DFT results

Q: What does r2SCAN+rVV10 give for AgKSe2Zn (Cmme)?
A: The CBM effective mass is 0.28 m0.

Task: estimate the r²SCAN result for La4ScY (Cmmm).
Answer: mean atoms-in-molecules (AIM) charge on La 0.05 e, mean atoms-in-molecules (AIM) charge on Y 0.19 e and mean atoms-in-molecules (AIM) charge on Sc -0.37 e

Q: What does r²SCAN give for hexagonal Ba3Ir2O9Y?
A: The u_rms of Ba along c at 298 K is 0.102 Å, the r.m.s. amplitude of thermal vibration of Ba transverse to the c-axis at T = 298 K is 0.090 Å, the u_rms of Y along c at 298 K is 0.060 Å, the r.m.s. amplitude of thermal vibration of Y transverse to the c-axis at T = 298 K is 0.063 Å, the u_rms of Ir along c at 298 K is 0.053 Å and the r.m.s. amplitude of thermal vibration of Ir transverse to the c-axis at T = 298 K is 0.058 Å.

Task: estimate the r²SCAN result for Hg2Al2C (R-3m).
Answer: density 9.88 g/cm3, energy relative to the most stable decomposition products 132 meV atom⁻¹, cohesive energy E_c 3.12 eV per atom and density of states at the Fermi energy 0.34 per eV per atom

Q: What does r²SCAN give for CaO6SnTe (P312)?
A: The volume is 13.4 A^3/atom.

Task: estimate the r²SCAN result for CaSn2Te3 (P-3m1).
Answer: formation energy from the elements -0.78 eV per atom

Task: estimate the r2SCAN+rVV10 with HSE06 band edges result for interstitial S in 4H-SnS2 (P63mc) (remark: further charges may be stable).
Answer: photoluminescence linewidth at room temperature for recombination of a conduction-band electron with the defect in charge state +1 0.38 eV

Q: What does r²SCAN give for the (112) surface of LaNbO4 (I41/a) (ending in O over 2 O)?
A: The occupied surface-state energy relative to the VBM is 0.34 eV and the direction-averaged surface stress (tensile positive) is 0.8 N/m.

Task: estimate the r2SCAN with HSE06 band edges result for a substitutional As impurity at the S site (AsS) in Bi3In4S10 (P-1) (2i site, fractional coordinates 0.37, 0.52, 0.9, growth regime where this defect forms most readily).
Answer: ΔE_f(q = +3) with the Fermi energy at the VBM -0.87 eV, ΔE_f(q = +2) with the Fermi energy at the VBM 0.25 eV, ΔE_f(q = +1) with the Fermi energy at the VBM 0.56 eV and ΔE_f(q = -1) with the Fermi energy at the VBM 1.17 eV

Task: estimate the r2SCAN with HSE06 band edges result for a missing Mg atom (VMg) in InMg2N4Sb (Pmn2_1) (chemical potential limit: equilibrium with host decomposition phases) (remark: further charges may be stable).
Answer: ΔE_f(q = +4) with the Fermi energy at the VBM 2.48 eV, ΔE_f(q = +3) with the Fermi energy at the VBM 2.47 eV, ΔE_f(q = +2) with the Fermi energy at the VBM 2.78 eV, ΔE_f(q = +1) with the Fermi energy at the VBM 4.13 eV and ΔE_f(q = 0) with the Fermi energy at the VBM 5.24 eV

Q: What does PBE0 give for S on O's site next to a vacancy of O in beta-Ga2O3 (C2/m) (remark: S_O–v_O(+6) may not be converged; the host may rearrange around S_O–v_O(+6); S_O(+4) may not be converged; the host may rearrange around S_O(+4))?
A: The pair binding energy for S_O^•••• + V_O^•• → (S_O-V_O)^•••••• (energy cost of separating the pair) is -1.87 eV.

Q: What does r2SCAN+D3(BJ) give for germanium tetrafluoride (I-43m) (at a pressure of 2 GPa) (remark: doubtful: two programs disagree under rVV10)?
A: The lowest zone-center optical phonon frequency (negative if imaginary) is 172.0 cm-1.

Q: What does r²SCAN give for AlLaPdPt (R3m)?
A: The Pt 5d orbital occupancy per atom is 9.0, the DOS-weighted average of E − E_F over occupied Pt 5d states is -3.70 eV, the Al 3p orbital occupancy per atom is 2.1 and the DOS-weighted average of E − E_F over occupied Al 3p states is -3.29 eV.

Q: What does r2SCAN+rVV10 give for amorphous silicon strontium calcium yttrium oxide (Sr/(Si+Sr+Ca+Y) = 0.2, Ca/(Si+Sr+Ca+Y) = 0.16, Y/(Si+Sr+Ca+Y) = 0.14) (remark: a learned potential made the glass)?
A: The density is 3.500 g/cm3, the Young's modulus is 72.3 GPa, the average number of nearest neighbors per cation is 5.36, the average bond length d_avg is 2.151 Å and the energy of formation is -3.29 eV per atom.

Q: What does PET-OMAD-S (machine-learned potential) give for 4H-silicon carbide (at a pressure of 2.5 GPa)?
A: The volume is 10.2 A^3/atom.
Experiment gives SiC (27-layer polytype, R3m) at ambient pressure a volume of 10.34 Å³/atom (diffraction).

Task: estimate the HSE result for GdH2I4La (P-6m2).
Answer: theoretical E_g^dir 3.76 eV and theoretical band gap with SOC 3.40 eV